Computed values

Y6GeTe5 (space group C2/m) by r2SCAN+rVV10 → germanium electric field gradient (Vzz) 0.29 ×10²¹ V/m², Ge-site field-gradient asymmetry parameter 0.93, absolute value of the nuclear quadrupole coupling constant of germanium 1.39 MHz, position of the highest-frequency peak in the germanium NQR spectrum 0.214 MHz
PbZrO3 (space group R-3c) by r2SCAN → oxygen 2p occupation number per atom 4.9, band center ε_2p − E_VBM of occupied O states -2.30 eV
3C-SiC (space group F-43m), Rh on Si's site by HSE06 (remark: further charges may be stable) → ZPL position for hole capture by a center of charge 0 1.70 eV, dFC (hole capture, initial charge state 0) 0.28 eV, average phonon energy ⟨ħω⟩ for hole trapping at a defect of charge 0 85 meV, lower-bound Huang-Rhys factor for capture of a hole by the defect with charge 0 3.3, classical energy barrier for hole capture by multiphonon emission at charge 0 1.78 eV, free-to-bound emission peak (radiative hole capture, initial q = 0) 1.42 eV
YCd2AsO6 (space group R3) by PBEsol → wavenumber of the lowest-lying optical phonon at the Brillouin zone centre (negative if imaginary) 79.68 cm-1, average electronic part of the relative permittivity 4.800, orientationally averaged refractive index in the long-wavelength limit 2.191, refractive index difference ne − no -0.059
VNi2Cu (space group P4/mmm) by r2SCAN → imaginary part of the dielectric constant due to interband transitions at 3 eV 20, imaginary part of the dielectric constant due to interband transitions at 5 eV 6.9
ordered TiI0.5Br1.5 (space group Pmn21) by r2SCAN+U+rVV10 → b-axis hole mass mh,b 6.8 m₀, effective mass of holes in the a direction 9.3 m₀
amorphous Ti0.5Y0.5O1.27N0.32 on monolayer MoS2 by r2SCAN with hybrid band edges (remark: a learned potential made the glass; this method failed its lab check) → band offset CBM(Ti0.5Y0.5O1.27N0.32) − CBM(MoS2) 2.065 eV, band offset VBM(MoS2) − VBM(Ti0.5Y0.5O1.27N0.32) 0.09 eV
TiSi4C5 (space group R3m) by HSE06 → theoretical lowest direct band-gap energy E_dir 2.326 eV
Mo6PtAg (space group Pm-3) by EAM (force field) (remark: without LO-TO splitting) → highest Γ-point phonon frequency 332 cm-1
HfTiVTe6 (space group P3m1), +0.8% biaxial strain in the (0001) plane by HSE06+D3(BJ) → highest spin moment of any atom 1.924 μB
Rh8SnGe2 (space group Immm) by r2SCAN → mean Rh Bader volume 15.5 Å^3, mean Sn Bader volume 13.9 Å^3, mean Ge Bader volume 12.0 Å^3
BaLa2Se4 (space group Cmcm), at a temperature of 300 K by r2SCAN+rVV10 → lattice thermal conductivity (kL) 1.3 W/m-K, isotopically pure lattice thermal conductivity 1.3 W/m-K, lattice thermal conductivity at a crystallite size of 100 nm 1.1 W/m-K, phonon thermal diffusivity Dph 1.0 mm²/s, CV 1.24 MJ/(m³ K), heat-capacity-weighted relative anharmonic linewidth (% of phonon frequency) 2.8
Ag3PtF7 (space group Cm) by HSE06 → theoretical minimum vertical gap between the valence and conduction bands 3.00 eV, theoretical Eg^SOC 2.73 eV, theoretical min. direct gap (incl. SOC) 2.94 eV
Ba2SrPd4Sb3 (space group P-4m2) by r2SCAN+rVV10 → bare conduction-electron plasma energy Ep 2.92 eV, minimum unscreened plasma energy over polarizations 2.21 eV, lowest plasmon frequency 11.93 eV, solar-weighted absorptance of an optically thick sample 55 %, VLT (10 nm film) 42 %, width of the photon-energy range with hyperbolic dispersion 0.00 eV
In6P3SbAs2 (space group C2/m) by r2SCAN → near-Fermi-level density of states (DOS, window half-width ≈ 0.4 eV) 0.437 states/eV per atom, shear modulus (VRH average) 32.01 GPa, VRH Young's modulus 83.78 GPa, highest Gamma-point phonon wavenumber of the calculated cell 264.5 cm-1, polycrystalline Poisson's ratio ν (Hill average) 0.309, longitudinal sound speed in the polycrystalline material 4.246 km s⁻¹
MgAg2 (space group I4/mmm) by r2SCAN → bare conduction-electron plasma energy Ep 8.59 eV, minimum unscreened plasma energy over polarizations 8.38 eV, lowest plasmon frequency 7.31 eV, plasmonic quality factor −ε1/ε2 at 633 nm 4.4, solar-weighted absorptance of an optically thick sample 13 %, VLT (10 nm film) 52 %
La4Ag2N (space group C2/m) by r2SCAN → density of electronic states at εF 0.69 per eV per atom
SrCaMgAs2 (space group Cmc21) by r2SCAN and r2SCAN+rVV10 → largest linear electro-optic coefficient 2.29 pm/V, maximum n³r 48.6 pm/V, highest n³r normalized by the relative permittivity in the field direction 2.88 pm/V
Cs2UI2Cl4 (space group I4/mmm) by r2SCAN+U shifted to the HSE06 gap → RI at 589 nm (polarization ⊥ c) 1.77, refractive index for 589 nm light polarised parallel to the c-axis 1.83
Ba2SrIn2Bi4 (space group C2/m) by r2SCAN+rVV10 → mean Ba Bader volume 30.7 Å^3, mean Sr Bader volume 20.7 Å^3, mean In Bader volume 28.1 Å^3, mean Bi Bader volume 46.3 Å^3
Mn4Rh5Zn (space group P4/mmm) by r2SCAN → density of electronic states at εF 0.71 per eV per atom
Ti6NiAl (space group Pm-3), +0.5% biaxial strain in the (001) plane by PET-OMAD-S (machine-learned potential) → E_strain 0.516 meV/atom, half-trace of the in-plane stress tensor (compression negative) 1.088 GPa
Ti7SiN8 (space group Fm-3m) by r2SCAN → mean Ti Bader volume 7.9 Å^3, mean Si Bader volume 3.2 Å^3, mean N Bader volume 11.3 Å^3
ordered In1.5Al0.5O3 (space group R-3), holes by r2SCAN with spin–orbit coupling → thermoelectric power at 900 K and a carrier density of 1e+18 cm⁻³ 851 μV/K, thermoelectric power at 900 K and a carrier density of 1e+19 cm⁻³ 652 μV/K, thermoelectric power at 900 K and a carrier density of 1e+20 cm⁻³ 454 μV/K, thermoelectric power at 900 K and a carrier density of 1e+21 cm⁻³ 256 μV/K
FeNbO4 (space group Cmmm) by LDA (remark: not the ground state) → cell volume per atom 10.7 Å³ per atom; vs experiment: FeNbO4 (P2/c): volume 10.82 Å³/atom (diffraction)
Rb2TiP2 (space group Ibam), at a temperature of 600 K by r2SCAN+rVV10 → lattice thermal conductivity (kL) 1.0 W/m-K, isotopically pure lattice thermal conductivity 1.0 W/m-K, lattice thermal conductivity at a crystallite size of 100 nm 0.96 W/m-K, phonon thermal diffusivity Dph 0.80 mm²/s, CV 1.30 MJ/(m³ K), heat-capacity-weighted relative anharmonic linewidth (% of phonon frequency) 7.0
CaScNi4 (space group F-43m) by r2SCAN → cell volume per atom 14.1 Å³ per atom
ordered PbCdS0.5Se1.5 (space group Cm) by PBEsol → theoretical lowest direct band-gap energy E_dir 0.693 eV
Zr2TaS6 (space group C2/m), freestanding sheet, 2L by r2SCAN+D3(BJ) → cleavage energy Ecl 0.40 J m⁻²
Sc2TiZnC (space group P4/mmm) by r2SCAN → scandium 3d occupation number per atom 1.9, mean energy of the filled scandium 3d states measured from the Fermi level -1.66 eV, titanium 3d occupation number per atom 2.8, mean energy of the filled titanium 3d states measured from the Fermi level -1.55 eV, zinc 3d occupation number per atom 9.9, mean energy of the filled zinc 3d states measured from the Fermi level -6.54 eV
Sc3FeAl3Sn2 (space group P-62m) by r2SCAN with spin–orbit coupling → mL(Sc) with spins along the c direction -0.004 μB, Sc orbital moment for magnetization along the b axis -0.002 μB
BiZnInF6 (space group P312) by r2SCAN → E above hull 178 meV/atom, energy of cohesion 3.59 eV/atom, crystallographic density Dx 5.03 g/cc, E_form (SOC) -2.252 eV/atom